formula	symmetry	case	method	remark	result	experiment
MgZn(SeCN)4	P-1, triclinic	-	r2SCAN	-	ε_inf 3.54; lowest Γ-point optical vibrational wavenumber -42 1/cm; highest phonon frequency at Γ with the non-analytical term correction 2202 1/cm	-
YBiNb2O8	C2, monoclinic	-	HSE06	-	calculated electronic band gap 3.99 eV	-
ZnO	F-43m, cubic	-	PBEsol	-	mean atomic volume 11.8 Å3/atom	ZnO (P63mc): volume = 11.90 Å³/atom (293 K, diffraction)
Fe3Co2	I4/mmm, tetragonal	-	r2SCAN	-	ΔHf -0.19 eV per atom	-
BaMnCuP2	P42/mmc, tetragonal	-	r2SCAN	-	ρ 5.19 g cm⁻³; decomposition energy ΔEd (compound minus competing phases) 9 meV per atom; cohesion energy 4.03 eV per atom; total density of states (TDOS) at EF 0.26 per eV per atom	-
(11-20) CdZnNF surface	P3m1, trigonal	10.2 Å slab	PBE	-	WF 4.50 eV	-
MoH2	Fm-3m, cubic	-	r²SCAN, harmonic	-	r2SCAN frequency of the lowest optical mode at Γ (negative values denote imaginary frequencies) 1020 1/cm; max. phonon frequency at q = 0 (r2SCAN, without NAC) 1327 1/cm; lowest cell-doubling phonon frequency (r2SCAN, negative if imaginary) 100 1/cm; r²SCAN minimum phonon frequency (negative if imaginary, otherwise set to 0) 0 1/cm; upper limit of the r2SCAN phonon spectrum 1410 1/cm; phonon DOS centroid (r2SCAN) 867 1/cm	-
Sb2Se2Te	R3m	sheet, 3 layers	PBE0@PBE	doubtful: the step to a band edge, which was taken from another method's bands, may not hold here	calculated electronic band gap 0.62 eV	-